Computed values

DFT (PBE) run on cubic Na7LiO4 (P-43m) (remark: doubtful) finished: harmonic mean of the directional hole effective masses = 1.402 m_0
HSE06 hybrid DFT run on orthorhombic Hf(BO3)F (Pmma) finished: calculated bandgap = 5.86 eV
DFT (PBEsol) run on B2 AuY (Pm-3m) finished: ρ = 10.61 g/cc, mean NN distance = 3.074 Å, a = 3.550 Å, average distance from the Y site to its 8 nearest neighbors = 3.074 Å; vs experimental value: a = 3.559 Å (diffraction)
DFT (PBEsol) run on hexagonal La2O2S, (0001) biaxial strain, ε_∥ = +2.4%, ε_⊥ = 0 finished: electron effective mass = 0.94 m_0
HSE06 hybrid DFT run on Cu3TaTe4 (P-43m) finished: calculated bandgap = 1.75 eV
r2SCAN+rVV10 run on La3Nb3Mo7S23 (C2/m) finished: ρ = 5.06 g/cc, E_coh = 5.43 eV/atom, total DOS at the Fermi energy = 0.08 per eV per atom
PBE+D3(BJ) run on rhombohedral Ga2AlB2P5 (R3m) finished: harmonic mean of the directional hole effective masses = 0.311 m_0
PBE0@PBE run on GaS (R-3m), sheet, 1 layer finished: surface IP = 7.17 eV; vs experimental value: GaS (P63/mmc): surface ionisation energy 6.5 eV
GFN1-xTB (tight binding) run on WS2, 2D sheet, uniaxial strain of +2% in the sheet plane, transverse to the shortest primitive vector (remark: without LO-TO splitting) finished: highest Γ-point phonon frequency = 445 cm-1
r2SCAN+rVV10 run on anti-Ruddlesden-Popper Ca4Sb2O (I4/mmm) finished: heat of formation = -1.88 eV/atom
HSE06 with charged-cell correction run on 4H-SiC, doped with 10^20.2 cm⁻³ Al, grown at 1900 °C with anion share 0.8 finished: E_A − E_V = 0.213 eV
r2SCAN+rVV10 run on orthorhombic LiMnO2 (Pmmn) finished: ρ = 4.33 g/cc, formation energy with respect to competing phases = -29 meV/atom, E_coh = 4.93 eV/atom; vs experimental value: density 4.2 g/cm³ (orthorhombic)
DFT (PBEsol) run on trigonal Co2Pd(11-20) (P-3m1), film thickness 5.1 Å finished: net magnetic moment μ = 1.30 μ_B/atom
DFT (PBEsol) run on B2 MgAg, external pressure of 2.5 GPa (remark: without LO-TO splitting) finished: highest Γ-point phonon frequency = 222 cm-1
DFT (PBE) run on tetragonal NaYF4 (I41/amd) finished: calculated lowest direct bandgap = 6.96 eV
HSE06 hybrid DFT run on cubic perovskite CsCaF3 (Pm-3m), external pressure of 2 GPa finished: calculated min. direct gap = 9.508 eV
r2SCAN+rVV10 run on orthorhombic Na2PdS2 (Cmc21) finished: heat of formation = -0.99 eV/atom
DFT (PBEsol) run on cubic MgCNi3 (Pm-3m) finished: volume per atom = 10.7 A^3/atom
r2SCAN meta-GGA run on rock salt SrS finished: heat of formation = -2.46 eV/atom; vs experimental value: formation enthalpy -472.4 kJ/mol, or -2.448 eV/atom (298 K)
r2SCAN+rVV10 run on tetragonal LiCl2 (P42/mnm) finished: ρ = 1.92 g/cc, E_coh = 2.56 eV/atom
r2SCAN+U run on Cs2Co2O5 (R32) finished: ρ = 3.85 g/cc
r2SCAN+U run on Li2NiF4 (Pbam) finished: calculated bandgap = 5.31 eV
r2SCAN meta-GGA run on trigonal Cr2CCl2 (P-3m1) finished: ρ = 4.06 g/cc, formation energy with respect to competing phases = 17 meV/atom, E_coh = 4.26 eV/atom
r2SCAN meta-GGA run on Sr5Ca3Si4 (Pm) finished: volume per atom = 31.0 A^3/atom
r2SCAN run on magnesium-doped AlN with a dopant concentration of 10^16.5 cm⁻³, annealed at 800 °C after growth at 1150 °C, an anion share of 1 and a hydrogen partial pressure of 10^−1 bar (remark: hydrogen from H2 or its compound with the anion, whichever gives it the lower chemical potential; an upper limit) finished: log10 of the compensating charge density in cm⁻³ = 12
r2SCAN+U run on rhombohedral MnMo2O7 (R-3) finished: volume per atom = 19.6 A^3/atom
r2SCAN meta-GGA run on BaTiO3 (P41) finished: ρ = 5.95 g/cc, formation energy with respect to competing phases = -41 meV/atom, E_coh = 6.46 eV/atom; vs experimental value: BaTiO3 (phase not stated): density 5.9873 g/cm³ (powder, X-ray density, calcined at 900 C, X-ray diffraction)
HSE06 hybrid DFT run on chalcopyrite CuAlSe2 finished: heat of formation = -0.81 eV/atom
HSE06 hybrid DFT run on trigonal KSr2NF2 (P-3m1) finished: calculated lowest direct bandgap = 2.54 eV
r2SCAN meta-GGA run on scheelite-type NaReO4 finished: a = 5.335 Å, lattice constant c = 11.58 Å, ρ = 5.506 g/cc, mean NN distance = 1.870 Å; vs experimental value: a = 5.373, c = 11.763 Å (tetragonal), density 5.39 g/cm³
r2SCAN meta-GGA run on rhombohedral Tl3InBrCl3 (R3m) finished: electronic part of the relative permittivity (ε_el) = 5.60
HSEsol run on cubic KSr3SnCl3 (Pm-3m) finished: volume per atom = 32.2 A^3/atom